First-principles data

CO2 (I-42d) by RPBE → heat of formation -0.79 eV atom⁻¹
Cu<sub>2</sub>PtBr<sub>6</sub> (P-31m, #162) by hybrid DFT (HSE06) → computed band gap 0.73 eV
Mo<sub>2</sub>Ni<sub>3</sub>Ir<sub>3</sub> (P-6m2, #187) by DFT (r2SCAN) → heat of formation -0.19 eV atom⁻¹
Y<sub>2</sub>Te<sub>2</sub>Se, 2D slab, two monolayers stacked with a 180° twist, tellurium above yttrium by revPBE+D3(BJ)-ATM → bilayer binding energy 0.509 J m⁻²
CaAlSnH (P3m1, #156) by r2SCAN+rVV10 → electron effective mass for density of states calculations 1.73 m0, lightest principal electron mass 0.21 m0, effective electron mass m<sub>n</sub>* in the direction of largest mass 1.31 m0, splitting between the lowest and next conduction bands at the conduction band minimum 1.49 eV, valence-band DOS effective mass 0.43 m0, smallest principal effective mass of holes 0.17 m0
LaRuGa (P4/nmm, #129) by DFT (r2SCAN) → product of resistivity and electron mean free path in the ab plane 37.45 10⁻¹⁶ Ω m², ρ × λ parallel to the c axis 41.40 10⁻¹⁶ Ω m², isotropic Poisson ratio (VRH) 0.311
KTe3 (Cmcm) by r2SCAN+rVV10, for the best-conducting or the mean polarisation → lowest plasmon energy ħω_p (highest-conductivity or averaged polarization) 5.09 eV
NaMnO2 (Pmmn) by r2SCAN+U → shear modulus G 70.6 GPa, modulus of elasticity 173 GPa
LaCu<sub>2</sub>P<sub>2</sub>(100) slab (P4/nmm, #129) by RPBE → DFT (RPBE) adsorption energy for H* -0.40 eV, energy of adsorption of CH<sub>3</sub> (GGA-RPBE) 0.66 eV, ΔE_H* − ΔE_CH<sub>3</sub>* from RPBE -1.05 eV
La3CuGaS7 (P63), (10-12) surface by DFT (r2SCAN) → surface formation energy 0.60 J m⁻²
MgCoSi (Imma) by a learned potential, on a structure that the potential relaxed and DFT didn't → volume after relaxation with a machine-learning interatomic potential instead of DFT 13.33 Å^3/atom, ΔE<sub>f</sub> with both energy and relaxation from an ML potential instead of DFT -0.289 eV atom⁻¹, MLIP energy above competing phases (MLIP-relaxed structure, no DFT relaxation) 82 meV atom⁻¹
TmRh3B (Pm-3m) by DFT-PBE → V/N 14.6 Å^3/atom [measured: volume = 14.24 Å³/atom (diffraction)]
fluorite-type SrCl<sub>2</sub>, at 1.5 gigapascals by DFT-PBEsol → min. optical phonon freq. at Γ (imag. as negative) 155.2 1/cm, lattice thermal conductivity (κ<sub>xx</sub> + κ<sub>yy</sub> + κ<sub>zz</sub>)/3 at room temperature 3.874 W/(m K), direction-averaged lattice contribution to the thermal conductivity at room temperature with every element isotopically pure 3.913 W/(m K) [measured: SrCl2 (Fm-3m) at ambient pressure: thermal conductivity = 2.2074 W/(m K) (ceramic, 299.01 K, hot pressed with 3 vol% TiO2, corrected for TiO2 and radiation, radial heat flow)]
Cs<sub>2</sub>NaTlF<sub>6</sub> (Fm-3m, #225) by DFT (r2SCAN) → shear modulus G 21 GPa, modulus of elasticity 53 GPa
CaSbS<sub>2</sub>Br (C2/m, #12) by rev-vdW-DF2 → V/N 26.6 Å^3/atom
Na<sub>2</sub>Ti<sub>2</sub>Sb<sub>2</sub>O (I4/mmm, #139) by DFT-PBE → net magnetization 0.07 μB per atom
InGaP<sub>2</sub> (P3m1, #156) by DFT-PBEsol → heat of formation -0.26 eV atom⁻¹
NiAs-type CrTe (P63/mmc) by DFT (r2SCAN) → bulk modulus K 65 GPa [measured: bulk modulus = 45.2 GPa]
RbTlS (P3m1) by vdW-DF-cx → mass density 5.32 g/cm3, energy above the convex hull of competing phases 39 meV atom⁻¹
HfZrTi2N4 (P4/mmm) by DFT (r2SCAN) → a 3.129 Å, lattice parameter c 8.820 Å, mass density 8.102 g/cm3, mean distance to the closest neighbouring atom 2.193 Å
Ca3PbSe (Pm-3m) by r2SCAN+rVV10 → mass density 4.18 g/cm3, cohesion energy 3.59 eV atom⁻¹
Sb<sub>2</sub>Se<sub>2</sub>Te, 2D slab, two monolayers stacked with a 180° twist, selenium above tellurium by PET-OMAD-S+D3(BJ) (machine-learned potential) → bilayer binding energy 0.653 J m⁻²
cubic RuSe<sub>2</sub> by DFT-PBEsol → mass density 8.294 g/cm3, mean distance to the closest neighbouring atom 2.461 Å, a 5.919 Å, ⟨d⟩ from the Ru site to its 6 NNs 2.461 Å [measured: density = 8.25 g/cm³ (pyrite), a = 5.934 Å (diffraction)]
ilmenite CdSnO<sub>3</sub> by HSEsol → computed band gap 2.61 eV [measured: band gap = 3.07 eV (ilmenite)]